First-principles data

Q: What does r2SCAN+rVV10 with HSE06 band edges give for I-42d CuAlS2(101) on Pnma LaScO3(001)?
A: The valence offset (film less substrate) is 2.62 eV and the conduction offset (film less substrate) is -0.0792 eV.

Q: What does PBEsol give for rhombohedral CdGa4O8Zn (R3m)?
A: The bulk modulus is 176 GPa.

Task: estimate the r2SCAN result for monoclinic GeO5Pb3 (P2_1).
Answer: electrons per atom (filled shells, Pb 6s) 1.8, band centre from the valence band top (filled shells, Pb 6s) -5.70 eV, electrons per atom (filled shells, Pb 6p) 1.1, band centre from the valence band top (filled shells, Pb 6p) -2.78 eV, electrons per atom (filled shells, Ge 4s) 0.6 and band centre from the valence band top (filled shells, Ge 4s) -7.14 eV

Q: What does r2SCAN+rVV10 give for orthorhombic In4Se7Sr (Pmn2_1)?
A: The nearest neighbours (In–Se) is 2.55 Å and the nearest neighbours (Sr–Se) is 3.14 Å.

Q: What does r2SCAN give for orthorhombic AsCu5 (Cmme)?
A: The absorption of a small sphere in water (400 to 700 nm) is 17 μm²/μm³ and the absorption of a small sphere in water (700 to 1350 nm) is 3.3 μm²/μm³.

Q: What does r2SCAN with HSE06 band edges give for a copper interstitial defect (Cu_{i}) in tetragonal F2HK (in the growth that favours it most)?
A: The formation energy with Fermi level in mid gap is 2.36 eV.

Task: estimate the r2SCAN result for hexagonal B2Mg.
Answer: spread of the superconducting gap over the Fermi surface in r2SCAN 181 %, coherence length without defects in r2SCAN 49 nm, London penetration depth without defects in r2SCAN 36 nm, product of λ and the phonons' mean square energy in r2SCAN 2929 meV² and logarithmic mean energy of the phonons that couple in r2SCAN 61.4 meV

Q: What does r2SCAN give for MgNiAl3 (P21/m)?
A: The width of hyperbolic range is 0.00 eV and the mean interband ε2 from 800 to 2500 nm is 45.

Q: What does r2SCAN give for orthorhombic AlGa2Sr2 (Immm)?
A: The formation energy is -0.41 eV per atom.

Q: What does r2SCAN+U shifted to the HSE06 gap give for BaMn2Ti2O7 (Imm2)?
A: The onset of direct absorption at 1 per μm is 3.49 eV, the calculated onset above band gap is 0.48 eV, the onset of direct absorption at 10 per μm is 3.98 eV, the direct absorption at 589 nm is 0.00 per μm and the efficiency of an ideal solar cell 0.5 μm thick by direct absorption is 1.1 %.

Task: estimate the r2SCAN+rVV10 with HSE06 band edges result for Nb(110) on CaF2(111) (fluorite structure).
Answer: electron barrier 2.81 eV

Task: estimate the r2SCAN result for tetragonal MgMnPd6 (P4/mmm).
Answer: electrons per atom (filled shells, Mn 3d) 5.4, band centre from the Fermi level (filled shells, Mn 3d) -2.98 eV, electrons per atom (filled shells, Pd 4d) 9.4 and band centre from the Fermi level (filled shells, Pd 4d) -2.64 eV

Task: estimate the HSE06 result for triclinic Ag2Br6CuPb (P1).
Answer: calculated least direct gap 0.86 eV

Task: estimate the r2SCAN result for CuZnS2 (R3m).
Answer: interband ε2 (0.5 eV) 31, interband ε2 (0.75 eV) 13, interband ε2 (1 eV) 6.9, interband ε2 (1.25 eV) 4.9, interband ε2 (1.5 eV) 1.6 and interband ε2 (2 eV) 0.43

Q: What does HSE06 give for rhombohedral Ba4Mn3NdO12 (R-3m) (remark: 4f levels left out)?
A: The calculated gap of one spin is 3.69 eV.

Q: What does r2SCAN give for a (010)-oriented surface of orthorhombic CuKS3Zr (Cmcm)?
A: The surface ionization energy is 2.13 eV.

Q: What does PET-OMat-S (machine-learned potential) give for trigonal Co3Mn5Nb3Zn (P3m1)?
A: The shear modulus (Hill average) is 78.40 GPa, the Young's modulus (Hill average) is 205.8 GPa, the elastic constant C11 is 300.9 GPa, the elastic constant C12 is 131.1 GPa, the elastic constant C13 is 121.7 GPa and the elastic constant C33 is 298.9 GPa.

Q: What does r2SCAN+U shifted to the HSE06 gap give for Ce3WO6Cl3 (P63/m)?
A: The refractive index at 589 nm (across c) is 2.09 and the refractive index at 589 nm (along c) is 2.18.

Q: What does r2SCAN give for monoclinic Br7Ca2ISr2 (Cm)?
A: The hole mass (harmonic mean over directions) is 1.227 m_e.

Task: estimate the r2SCAN+rVV10 result for rhombohedral OTl2 (R-3m).
Answer: mean phonon frequency (Tl) 64 cm-1 and mean phonon frequency (O) 221 cm-1

Task: estimate the PBEsol result for PbSiO3 (Pm-3m).
Answer: volume 10.2 Å³ per atom
Experiment gives PbSiO3 (P2/c) a volume of 14.93 Å³/atom (diffraction).

Q: What does HSE06 give for tetragonal AuIrZnZr (I-4m2)?
A: The lowest optical phonon at the zone centre (negative if imaginary) is 99.83 cm⁻¹.

Task: estimate the r2SCAN+rVV10 result for monoclinic HfO6Sn2 (P2_1/c).
Answer: volume 11.9 Å³ per atom

Task: estimate the LDA result for Be4SiGe (R-3m).
Answer: volume 12.0 Å³ per atom